Simulation summary

1. tetragonal RbCsCaH₄ in I4mm: r2SCAN+D3(BJ) harmonic mean of the directional hole effective masses 1.196 m_e
2. Zr3Ni4Ge4 in Immm: r2SCAN formation energy per atom -0.77 eV per atom
3. monoclinic Y₂Cu₂O₅ in C2/m: r2SCAN second-order elastic constant C11 189 GPa, second-order elastic constant C12 47.7 GPa, second-order elastic constant C13 95.7 GPa, second-order elastic constant C22 320 GPa, second-order elastic constant C23 165 GPa, second-order elastic constant C33 281 GPa
4. monoclinic V₂CoIrSi₂ in Pm: r2SCAN VB1–VB2 splitting 0.00 eV
5. orthorhombic RuB₂: HSE06 with spin–orbit coupling undoped electrical conductivity over relaxation time along the a axis at 300 K 180 ×10¹⁸ per Ω m s, undoped electrical conductivity over relaxation time along the a axis at 600 K 190 ×10¹⁸ per Ω m s, undoped electrical conductivity over relaxation time along the a axis at 900 K 190 ×10¹⁸ per Ω m s, intrinsic b-axis conductivity per unit relaxation time (σb/τ) at T = 300 K 470 ×10¹⁸ per Ω m s, intrinsic b-axis conductivity per unit relaxation time (σb/τ) at T = 600 K 470 ×10¹⁸ per Ω m s, intrinsic b-axis conductivity per unit relaxation time (σb/τ) at T = 900 K 470 ×10¹⁸ per Ω m s
6. PdTeS in P3m1: r2SCAN+rVV10 real dielectric function ε1(633 nm) -19, absorptive part ε2 of the complex permittivity for 633 nm light 33
7. orthorhombic Hf₂Rh₅Ir in Pbam: r2SCAN wavelength of the reflectance dip 510 nm, reflectivity at the dip 37 %
8. Mn3O4 in I41/amd: r2SCAN+U V/N 11.3 A^3/atom [lab value: volume = 11.25 Å³/atom (295 K, diffraction)]
9. non-crystalline In₁₂Ge₁₆Se₇₂ (at.%): r2SCAN+rVV10 (remark: a learned potential made the glass; this method failed its lab check; its conductivities tend to be low) κAF at 600 K 0.143 W/mK
10. monoclinic La₄Ni₂Pd₅ in P2/m: r2SCAN ρλ figure of merit along the worst transport axis 26.7 ×10⁻¹⁶ Ω m²
11. tetragonal ScZr₂Ga₉ in P4/mmm: r2SCAN real dielectric function ε1(633 nm) -2.1, absorptive part ε2 of the complex permittivity for 633 nm light 21
12. hexagonal Ca₇H₁₂Cl₂ in P6̄, free holes: HSE06 with spin–orbit coupling Seebeck coefficient at 600 K and a carrier concentration of 1e+18 cm⁻³ 798 uV/K, Seebeck coefficient at 600 K and a carrier concentration of 1e+19 cm⁻³ 599 uV/K, Seebeck coefficient at 600 K and a carrier concentration of 1e+20 cm⁻³ 401 uV/K, Seebeck coefficient at 600 K and a carrier concentration of 1e+21 cm⁻³ 201 uV/K